Researchers measured YbAl2 (MgCu2 type (C15), Fd-3m, 24 atoms per cell) and found that its unit-cell volume is 489.3 Å³.
Researchers measured Ba2MgUO6 (Fm-3m, Z = 4) and found that its unit-cell volume is 588.3 Å³.
When MgH2 (Pbcn, Z = 4, 295 K, powder diffraction) is measured, the unit-cell volume is 121.3 Å³.
When Li2SnTeO6 (Pnn2, Z = 2, diffraction) is measured, the unit-cell volume is 217.8 Å³.
When AlTlSe2 (I4/mcm, 16 atoms per cell) is measured, the unit-cell volume is 418.2 Å³.
Researchers measured SrTa2Bi2O9 (I4/mmm, Z = 2, diffraction) and found that its unit-cell volume is 387.7 Å³.
Researchers measured BaTm2Te4 (Pnma, Z = 4, single crystal, 153 K, single-crystal X-ray diffraction) and found that its unit-cell volume is 956.4 Å³.
When PtAs2 (pyrite, Pa-3, Z = 4, 298 K, X-ray diffraction) is measured, the unit-cell volume is 212.6 Å³.
When FeH5C2SN2O2 (P21/c, 52 atoms per cell, 100 K, diffraction) is measured, the unit-cell volume is 612.6 Å³.
When SrBiClO2 (Cmcm, Z = 4, powder X-ray diffraction) is measured, the unit-cell volume is 396 Å³.
When Sc6Te2Rh (P-62m, 9 atoms per cell, diffraction) is measured, the unit-cell volume is 198 Å³.
Researchers measured Cd2AsCl2 (P21/c, 20 atoms per cell, diffraction) and found that its unit-cell volume is 512.6 Å³.
When Sc (hexagonal close packed, P63/mmc, 2 atoms per cell, 298 K, average of several determinations) is measured, the unit-cell volume is 49.94 Å³.
Researchers measured C18H14CuN8 (P-1, Z = 1, 293 K, diffraction) and found that its unit-cell volume is 473.5 Å³.
When V2AlC (211 MAX phase, P63/mmc, 8 atoms per cell) is measured, the unit-cell volume is 97 Å³.
Researchers measured PdO (P42/mmc, 4 atoms per cell, diffraction) and found that its unit-cell volume is 48.93 Å³.
When CoRh2S4 (spinel, Fd-3m, 56 atoms per cell) is measured, the unit-cell volume is 915.5 Å³.
When SrPd5 (P6/mmm, Z = 1, quoted from Pearson's handbooks) is measured, the unit-cell volume is 112 Å³.
When VCu13Ge3S16 (P-43n, Z = 2, 293 K, diffraction) is measured, the unit-cell volume is 1186 Å³.
When Zn3P2S8 (P-4n2, 26 atoms per cell, diffraction) is measured, the unit-cell volume is 554 Å³.
Researchers measured Ba6Na2Cr2Ru2O17 (P63/mmc, Z = 2, diffraction) and found that its unit-cell volume is 873 Å³.
When C5H9ON5I5Cl (P-1, Z = 2, 293 K, diffraction) is measured, the unit-cell volume is 877.9 Å³.
When Li8Be5B6O18 (P-1, 74 atoms per cell, 293 K, diffraction) is measured, the unit-cell volume is 630.4 Å³.
When CeRhAs (Pnma, Z = 4) is measured, the unit-cell volume is 239.1 Å³.